Formula & Space group & System & Method & Remark & Result & experimental value \\
\hline
alpha-Bi2O5Se & - & - & r2SCAN+rVV10 & - & phonon cutoff frequency 820 cm⁻¹; highest zone-center longitudinal optical phonon frequency 820 cm⁻¹; ⟨ωph⟩ 294 cm⁻¹; Debye temperature from the mean phonon frequency 564 K; maximum phonon gap width Δω_max 26 cm⁻¹; zero-point vibrational energy 54.6 meV/atom & - \\
MAB phase Mn2AlB2 & Cmmm & - & r²SCAN & - & phonon cutoff frequency 870 cm⁻¹; ⟨ωph⟩ 395 cm⁻¹; Debye temperature from the mean phonon frequency 759 K; maximum phonon gap width Δω_max 97 cm⁻¹; zero-point vibrational energy 73.5 meV/atom; heat capacity per unit mass at constant volume and 298 K 0.578 J/g·K & - \\
BaCaMgAsP & Cmc21 & - & r2SCAN+rVV10 & - & average on-site IFC (Ba) 63 N/m; average on-site IFC (Ca) 81 N/m; average on-site IFC (Mg) 92 N/m; average on-site IFC (As) 95 N/m; average on-site IFC (P) 94 N/m & - \\
BiSb3Te6 & No. 160 & - & r2SCAN+rVV10 & - & bulk elastic modulus 31 GPa & BiSb3Te6 (alloy, R-3m): bulk modulus = 39 GPa (ultrasonic pulse-echo) \\
LaAg5Ba2Se5S & No. 8 & (010) plane strained biaxially by -1% & r²SCAN & - & εs 14 & - \\
Lu2NS & No. 194 & - & PBEsol with the coupling to phonons & - & linear specific heat coefficient 4.21 mJ/(mol K²) & - \\
Al3GaN3Sb & No. 8 & - & TM & doubtful & density of states within about 0.2 eV of the Fermi energy 0.351 states/eV per atom & - \\
SnTi2O6 & No. 162 & Sb substituting for Sn, growth conditions most conducive to defect formation & r2SCAN with HSE06 band edges & - & E_f(q = +1, EF = E_VBM) -2.79 eV; E_f(q = -1, EF = E_VBM) 3.27 eV & - \\
K2Pd(OH)6 & R-3 & - & r²SCAN & - & unsigned quadrupole coupling constant (QCC) of O 8.64 MHz; O NQR frequency ν_NQR (highest line) 2.45 MHz; electric field gradient Vzz at H 3.70 ×10²¹ V/m²; asymmetry parameter of the electric field gradient at H 0.07; unsigned quadrupole coupling constant (QCC) of H 0.256 MHz; H NQR frequency ν_NQR (highest line) 0.196 MHz & - \\
iridium sesquisulfide & No. 167 & T/K = 600 & r²SCAN & - & median mean free path (MFP) of heat-conducting phonons 60 nm; median vg (heat carriers) 2.7 km s⁻¹; median τ of heat-carrying phonons 21 ps & - \\
RbFePuSe3 & P21/m & - & r2SCAN+rVV10 & - & average atomic basin volume of rubidium from Bader analysis 28.0 Å3; average atomic basin volume of iron from Bader analysis 13.7 Å3; average atomic basin volume of plutonium from Bader analysis 21.2 Å3; average atomic basin volume of selenium from Bader analysis 36.6 Å3 & - \\
vanadium(II) selenide & No. 194 & (10-10) plane strained biaxially by -2.4% & HSE & not the ground state & largest single-site spin moment (m_max) 2.713 Bohr magnetons & - \\
Ru3Sn7 & Im-3m & - & r2SCAN0 & - & unit cell dimension a 9.303 Å & a = 9.351 Å (Ir3Sn7 type (D8f)) \\
ZrOs–GaSb(110) interface & - & - & r²SCAN & - & interfacial energy γ 0.29 J m⁻² & - \\
NiLaAsN & No. 129 & - & r²SCAN & - & electronic DOS at the Fermi energy 0.33 per eV per atom & - \\
Pt7SnP2 & I4/mmm & - & r²SCAN & - & shortest Pt–P bond length 2.42 Å; shortest Pt–Sn bond length 2.78 Å & - \\
Bi2Se2S & No. 160 & - & r2SCAN+rVV10 & without LO-TO splitting & highest optical phonon frequency at Γ 242 cm⁻¹ & - \\
hafnium zirconate & No. 7 & Si substituting for Hf adjacent to a vacant Zr site, compositionally ordered alloy & PBE0 & Si_Hf–v_Zr(-4) may not be converged; Si_Hf–v_Zr can rearrange into a lower defect; v_Zr can rearrange into a lower defect & binding energy Eb for (Si_Hf–Va_Zr)[-4] from Si_Hf[0] + Va_Zr[-4] (energy released on pairing) 1.78 eV & - \\
AlNb4C3 MAX phase & - & Li substituting for Nb (3-fold site), doped with 12.5% lithium & WC+SOC & - & density of states within about 0.4 eV of the Fermi energy 0.317 states/eV per atom & - \\
SnIn2Na3 & No. 141 & - & r²SCAN & - & formation energy per atom -0.2 eV/atom & - \\
Cs2Mo3O9(TeO3) & P63 & - & r2SCAN + SOC & - & hole-band spin splitting 0.00 meV; conduction-band spin splitting Δc 11 meV; spin-splitting coefficient α for conduction electrons 0.06 eV Å & - \\
Au9CuIn2 & P4/mmm & Co substituting for Au (site 4 of 4), 1 in 18 & SOGGA11 & doubtful: it includes the strain energy of another functional's geometry & ΔE_sub 0.5 eV & - \\
AlLu3C2F4 & No. 8 & in the Lu3ScC2F4 lattice & r²SCAN & - & frequency of the lowest Γ-point optical mode (negative values denote imaginary frequencies) -206.5 cm⁻¹; average high-frequency dielectric constant 4.835; long-wavelength index of refraction (isotropic average) 2.199 & - \\
Sn2GaFe3 & No. 191 & - & r²SCAN & - & bulk elastic modulus 107 GPa & - \\
Rb6IBr2Cl3 & No. 12 & - & r2SCAN+rVV10 & - & energy above the hull (EAH) 14 meV/atom; cohesive energy (E_coh) 3.18 eV/atom; ρ 3.23 g/cm^3; E_form (SOC) -2.070 eV/atom & - \\
quadruple perovskite Mn4Cu3SmO12 & - & - & HSE & 4f moments left out & largest sphere-integrated Mn moment magnitude 2.91 Bohr magnetons; largest sphere-integrated Cu moment magnitude 0.73 Bohr magnetons & - \\
KZn2(BO3)Cl2 & R32 & (0001) surface & r²SCAN & - & specific surface energy 0.2 J m⁻² & - \\
Be3CdHg3S7 & R3m & -1% uniaxial strain along [0001] & r²SCAN & - & electron effective mass m* 0.16 m₀ & - \\
InZn5Ti6 & No. 71 & - & r²SCAN & - & shortest Ti–Zn bond length 2.74 Å; shortest Zn–Zn bond length 2.76 Å; shortest Zn–In bond length 2.83 Å & - \\
C13H8CuF3N2Se & No. 12 & - & HSE & - & computed direct band gap 1.83 eV; computed Eg (with SOC) 1.82 eV & - \\
barium fluorotitanate & No. 225 & - & r²SCAN & - & average atomic basin volume of barium from Bader analysis 26.6 Å3; average atomic basin volume of titanium from Bader analysis 6.5 Å3; average atomic basin volume of fluorine from Bader analysis 17.1 Å3 & - \\
ScAgSe2 & R3m & +3% uniaxial strain along [0001] & r²SCAN & - & average lateral strain -1.006 % & - \\